DFT results

Q: What does PBEsol give for A15 Ta₃Si (remark: without LO-TO splitting)?
A: The highest zone-center phonon frequency is 264 cm-1.

Task: estimate the r2SCAN+rVV10 result for TaOCl₃ (Immm) (remark: without LO-TO splitting).
Answer: highest zone-center phonon frequency 479 cm-1

Q: What does PBE give for Mg₃NF₃ (Pm-3m) (-1.2% biaxial strain in the (111) plane) (remark: without LO-TO splitting)?
A: The highest zone-center phonon frequency is 581 cm-1.

Q: What does LDA give for In₂Cu (Fm-3m) (+1.6% uniaxial strain along [001], other dimensions held) (remark: without LO-TO splitting)?
A: The highest zone-center phonon frequency is 160 cm-1.

Q: What does LDA give for NiAs-type cobalt arsenide (remark: without LO-TO splitting)?
A: The highest zone-center phonon frequency is 337 cm-1.

Q: What does PET-OMAD-S (machine-learned potential) give for In4P3Sb (I-42m) (remark: without LO-TO splitting)?
A: The highest zone-center phonon frequency is 319 cm-1.

Q: What does PBEsol give for NaTl-type LiZn (Fd-3m) (remark: without LO-TO splitting)?
A: The highest zone-center phonon frequency is 412 cm-1.

Task: estimate the r²SCAN result for Li2CdF4 (C2/m) (remark: without LO-TO splitting).
Answer: highest zone-center phonon frequency 532 cm-1

Experimentally, GeO2 (rutile-type, P42/mnm) has a highest zone-centre phonon of 873 cm⁻¹ (300 K, micro-Raman spectroscopy).
Task: estimate the PBEsol result for GeO₂ (germanium dioxide) (I4₁/amd) (remark: without LO-TO splitting).
Answer: highest zone-center phonon frequency 797 cm-1

Task: estimate the PET-OMAD-S (machine-learned potential) result for CuAu₃ (Pm-3m) (remark: without LO-TO splitting).
Answer: highest zone-center phonon frequency 163 cm-1

Q: What does PBEsol give for PdCdF6 (R-3) (remark: without LO-TO splitting)?
A: The highest zone-center phonon frequency is 581 cm-1.

Task: estimate the PET-OMat-S (machine-learned potential) result for VMoSi (F-43m) (remark: without LO-TO splitting).
Answer: highest zone-center phonon frequency 255 cm-1